According to r2SCAN meta-GGA, Ti8CoAu3 (P4/mmm) has a N_3d(E_F) of Ti in states/(eV·Ti atom) of 0.49, a N_3d(E_F) of Co in states/(eV·Co atom) of 0.20 and a N_5d(E_F) of Au in states/(eV·Au atom) of 0.074.
At the r2SCAN+rVV10 level, Cs2Mg3SnAs4 (Cm) shows a B_0 of 34 GPa.
At the r2SCAN meta-GGA level, intermetallic La2Pd4Zn5 (#69) (remark: metallic, and in good metals electrons carry most of the heat) shows a B/G ratio of 3.01, a P-wave velocity V_P of 4.18 km s⁻¹, a shear wave velocity of 2.01 km s⁻¹, a v_m of 2.26 km s⁻¹, a θ_D of 252 K and a κ_ph,min of 0.64 W/m·K.
At the r2SCAN meta-GGA level, the nickel gallium bismuth arsenide Ni7GaBi2As2 (#139) shows a Re(ε) at 633 nm of -9.3 and an Im(ε) at 633 nm of 21.
At the HSE06 hybrid DFT level, SnSi(PO4)2 (#12) shows an electronic contribution to the dielectric constant of 3.22, an optical index n of 1.79, a refractive index anisotropy (Δn) of 0.037, a normal-incidence reflectivity from ε_∞ of 0.081 and an electronic contribution to the polarizability of 14.3 Å³ per formula unit.
According to r2SCAN meta-GGA, Hg2Sb2O7 (mercury pyroantimonate) (#227) has a number of electrons in occupied 2p states per O atom of 5.1 and a barycentre of the filled part of the O 2p band referenced to the valence band edge E_v of -2.86 eV.
According to r2SCAN meta-GGA, the sodium zinc gallium oxide NaZn2GaO4 (#121) has a m_h (∥ ab) of 2.0 mₑ and an effective mass of holes in the c direction of 0.98 mₑ.
At the r2SCAN meta-GGA level, the (102) surface of AgCu2SbS4 (#121) (AgCu2SbS4-terminated, with AgCu2SbS4 beneath) shows an azimuthally averaged tensile surface stress of 0.5 N/m.
According to HSE06 hybrid DFT, CdZnTeS (#25) has a total magnetic moment per atom of 0.00 μB per atom.
At the r2SCAN + spin-orbit coupling level, the sodium strontium arsenide NaSrAs (#189) shows a 900 K conductivity-to-relaxation-time ratio (undoped) of 0.00047 ×10¹⁸ per Ω m s.
At the r2SCAN meta-GGA level, the palladium titanium nitride PdTi6N4 (#63) shows a plasma frequency ω_p of 2.78 eV, a root-mean-square Fermi velocity of 2.79 ×10⁵ m/s, a λ × ρ_0 of 19.8 ×10⁻¹⁶ Ω m², a lowest Drude plasma frequency of 1.90 eV, a largest intraband plasma frequency of 3.51 eV and a ρ × λ (best axis) of 13.1 ×10⁻¹⁶ Ω m².
At the r2SCAN+rVV10 level, a-GeTe (atomic ratio Ge:Te = 19:81) (remark: a learned potential made the glass; this method failed its lab check; its conductivities tend to be low) shows a k_AF (T = 300 K) of 0.131 W/m·K and a D_th at 300 K of 0.115 mm²/s.
According to r2SCAN meta-GGA, AuScS2 (R-3m) has a calculated a_V (lowest direct gap) of -0.37 eV and a bulk modulus of elasticity of 59.5 GPa.
According to r2SCAN meta-GGA, Ga2SiS (I-42d) (remark: signs depend on the cell's orientation) has a lattice contribution to the linear electro-optic coefficient r63 of 0.35 pm/V and a lattice contribution to the linear electro-optic coefficient r41 of -0.01 pm/V.
According to r2SCAN meta-GGA, BaAsO3 (P1) has a single-crystal elastic constant C44 of 15.9 GPa, a single-crystal elastic constant C55 of 18.2 GPa, a single-crystal elastic constant C66 of 25.7 GPa, a single-crystal elastic constant C14 of 5.7 GPa, a single-crystal elastic constant C15 of 2.7 GPa and a single-crystal elastic constant C16 of -11.7 GPa.
At the r2SCAN+rVV10 level, Y2SbO5 (#2) shows a calculated density of 5.73 g/cm³, an E_hull (compound itself excluded from the hull) of 73 meV per atom and an E_coh of 6.29 eV atom⁻¹.
At the r2SCAN+rVV10 level, C12H10F3N3O (#2) shows a volume per atom of 9.8 A^3/atom.
According to rev-vdW-DF2, the lead antimonide Pb4Sb3 (#166) has a calculated density of 8.58 g/cm³ and a N(E_F) of 0.40 per eV per atom.
At the LC-ωPBE level, monoclinic copper germanium sulfide (#9) (r²SCAN-relaxed geometry) shows a calculated minimum direct energy gap of 5.86 eV. In experiments on it, the band gap is 1.65 eV (powder, 295 K, quantum-efficiency edge).
At the r2SCAN meta-GGA level, CsCl-type PdCu shows a plasma frequency ω_p of 5.86 eV, a root-mean-square Fermi velocity of 5.34 ×10⁵ m/s and a λ × ρ_0 of 9.78 ×10⁻¹⁶ Ω m².
At the r2SCAN meta-GGA level, Mg2AlTi3S8 (R-3m) shows a modulus of rigidity of 28.8 GPa, a modulus of elasticity in tension of 77.3 GPa, a Poisson's ratio of 0.34, a calculated density of 2.86 g/cm³, a bulk modulus of elasticity of 80.5 GPa and an A_U of 1.0.
According to HSE06 hybrid DFT, VO (vanadium monoxide) (#129) has a volume per atom of 8.6 A^3/atom. Experimentally, VO (Fm-3m) has a volume of 8.57 Å³/atom (diffraction).
According to the study of a defect in HSE06 (in r2SCAN+rVV10's lattice), Al on Si's site in SiTeS (P21/c) has a donor ionisation energy E_C − E_D calculated with HSE06 of 2.20 eV, a defect acceptor ionization energy E_A − E_V calculated with HSE06 of 0.70 eV and a depth of the deepest CTL from the closest band edge (HSE06 hybrid functional) of 0.70 eV.
At the HSE06 + spin-orbit coupling level, electrons in the conduction band of strontium magnesium palladium oxide Sr3MgPdO6 (#167) (remark: The electrons are so heavy that they may hop rather than move in bands, which the calculation assumes) shows a peak thermoelectric power factor per relaxation time at 300 K of 21 ×10¹⁰ W/(m K² s), a peak thermoelectric power factor per relaxation time at 600 K of 25 ×10¹⁰ W/(m K² s) and a peak thermoelectric power factor per relaxation time at 900 K of 24 ×10¹⁰ W/(m K² s).
According to HSE06+BSE, the rubidium potassium fluoride RbK2F3 (#71) has an E_b (lowest direct exciton) of 1.708 eV, an excitation energy of the lowest-lying bright excitonic state of 5.435 eV and a RI at 589 nm (incl. excitons) of 1.490.
At the r2SCAN+rVV10 level, the (110) surface of barium aluminum oxide Ba3AlO5 (#140) shows a γ_surf of 0.89 J m⁻².
At the HSE06 hybrid DFT level, the lanthanum palladium platinum arsenide La2Pd3PtAs4 (#115) shows a calculated electronic band gap E_g with SOC included of 0.00 eV.
At the HSE06 hybrid DFT level, the aluminum titanium sulfide AlTi3S6 (#15) shows a magnitude of the largest Ti magnetic moment within atomic spheres of 0.75 μ_B.
According to r2SCAN with HSE06 band edges, F at the O position (F_O) in AlGeO3 (#162) (growth conditions most conducive to defect formation) (remark: further charges may be stable) has a formation energy ΔE_f with the Fermi level at the center of the bandgap of 1.44 eV.
According to r2SCAN meta-GGA, intermetallic Pt2ZnIn2 (#164) has a number of electrons in occupied 5d states per Pt atom of 9.2, a Pt 5d-band center vs. E_F (occupied states) of -3.35 eV, a number of electrons in occupied 3d states per Zn atom of 10, a Zn 3d-band center vs. E_F (occupied states) of -7.32 eV, a number of electrons in occupied 5s states per In atom of 1.1 and an In 5s-band center vs. E_F (occupied states) of -6.36 eV.
At the r2SCAN meta-GGA level, Mn3Ag2 (I4/mmm) shows a density of states within about 0.2 eV of the Fermi energy of 0.601 states/eV per atom, a spin polarization around the Fermi energy of -54.16 %, a shear modulus (VRH average) of 36.04 GPa, a Young's modulus (Voigt–Reuss–Hill average) of 94.49 GPa, an elastic stiffness coefficient c11 of 181.9 GPa and an elastic stiffness coefficient c12 of 13.34 GPa.
At the r2SCAN meta-GGA level, Sc2VON2 (#11) (ISPIN = 1) shows a volume per atom of 10.3 A^3/atom.